Formula  Space group  System  Method  Atomic volume [Å^3/atom]  measured
Cs2Li3InS4  I-42d  -  DFT-r2SCAN  25.1  -
hcp Y  P63/mmc  at 1.5 GPa  MACE-MPA-0 (machine-learned potential)  31.4  Y (P63/mmc) at ambient pressure: volume = 33.18 Å³/atom (diffraction)
Cu₂Sn₄CdCaO₈  I4mm  -  r2SCAN+D3(BJ)  14.5  -
KH₄Cl₅  I-42m  -  r2SCAN+rVV10  23.1  -
MnPdGe  Pnma  -  DFT-r2SCAN  15.4  MnPdGe (P-62m): volume = 15.17 Å³/atom (diffraction)
MoRb₂Se₄  Pnma  -  r2SCAN+rVV10  33.1  -
Ta₂MgO₆  P4₂/mnm  -  DFT-PBE  11.7  volume = 11.38 Å³/atom (diffraction)
Mo₄VSiB₂  I4/mcm  -  DFT-r2SCAN  12.2  -
Al₂InAs₃  I-4m2  -  PET-OMAD-S (machine-learned potential)  24.5  -
rock-salt LuS  Fm-3m  under biaxial strain of -0.75% in the (001) plane  WC  18.6  unstrained LuS (Fm-3m): volume = 19.12 Å³/atom (diffraction)
chalcopyrite SnZnAs₂  -  -  DFT-PBE  26.3  volume = 25.04 Å³/atom (diffraction)
CoCeLi  Pnma  -  DFT-r2SCAN  18.2  -